wolframite-type TaGaO₄ (space group P2/c, no. 13); r2SCAN; theoretical VBM–CBM gap 4.09 eV [lab value: band gap 4.61 eV (powder, diffuse reflectance)]
HgMn₄STe₄ (space group R3m, no. 160); HSE06 (remark: not the ground state); theoretical VBM–CBM gap 0.93 eV
Gd₃CaSe₄ (space group Cmmm, no. 65); HSE06 (remark: not the ground state); theoretical VBM–CBM gap 0.00 eV
Ti₂AgLaO₆ (space group P2/c, no. 13); r2SCANh; theoretical VBM–CBM gap 2.56 eV
Ge₃Se₄O₂ (space group P1, no. 1), (010) biaxial strain, ε = +1.2%; mBJ; theoretical VBM–CBM gap 2.10 eV
Cr₃NiLi₂O₈ (space group R3̄m, no. 166); HSE06; theoretical VBM–CBM gap 0.89 eV
β-PbO₂(100) surface (space group P4₂/mnm, no. 136), film 12.5 angstroms in thickness; HSE06; theoretical VBM–CBM gap 0.87 eV [lab value: bulk PbO2 (β, P42/mnm): optical gap 1.7 eV]
Al₂Mo₃C (space group P4₁32, no. 213), +3% (110) biaxial strain, out-of-plane dimension fixed; r2SCAN; theoretical VBM–CBM gap 0.00 eV [lab value: unstrained Al2Mo3C (β-Mn type, P4332): band gap 0 eV (a metal, no gap)]
Pb2GaSbS5 (space group Cmc21); r2SCAN; theoretical VBM–CBM gap 1.41 eV
Mn₂CoBiO₆ (space group P3̄m1, no. 164); r2SCAN+U+rVV10; theoretical VBM–CBM gap 0.00 eV
PtRuMoW (space group Pmmm, no. 47); WC+SOC; theoretical VBM–CBM gap 0.00 eV
UTl₂KBr₆ (space group R3, no. 146); r2SCAN+U; theoretical VBM–CBM gap 2.46 eV
Zn₂TeO₅ (space group C2/c, no. 15); HSE06; theoretical VBM–CBM gap 3.11 eV
SnRh₅B₂ (space group Immm, no. 71); r2SCAN; theoretical VBM–CBM gap 0.00 eV
BiBaO₂I (space group I4₁/amd, no. 141); HSE06+D3; theoretical VBM–CBM gap 3.87 eV
LaAl3H12 (space group R-3m); HSE06; theoretical VBM–CBM gap 4.78 eV
ZrHg₃S₂Cl₆ (space group P2₁/c, no. 14); HSE06; theoretical VBM–CBM gap 3.92 eV
SnCs₂I₅Br (space group I4mm, no. 107); r2SCAN+rVV10; theoretical VBM–CBM gap 0.36 eV [lab value: SnCs2I5Br (alloy, Fm-3m): band gap 1.38 eV (film, optical absorption edge)]
Ca23PtHf4O32 (space group Cmmm); HSE06; theoretical VBM–CBM gap 3.03 eV
ordered Mg₀.₅Zn₀.₅O (space group R3m, no. 160), (0001) biaxial strain, ε = -2%; PBEsol; theoretical VBM–CBM gap 1.63 eV [lab value: Mg0.5Zn0.5O (alloy): band gap 4.5 eV (film)]
Cu2AgAl2 (space group P4/mbm); r2SCAN; theoretical VBM–CBM gap 0.00 eV
La₂C₂Te (space group C2/c, no. 15); r2SCAN; theoretical VBM–CBM gap 0.00 eV
YSr₂F₈ (space group P1̄, no. 2); HSE06; theoretical VBM–CBM gap 2.43 eV
wolframite TaInO₄ (space group P2/c, no. 13); HSE06; theoretical VBM–CBM gap 5.37 eV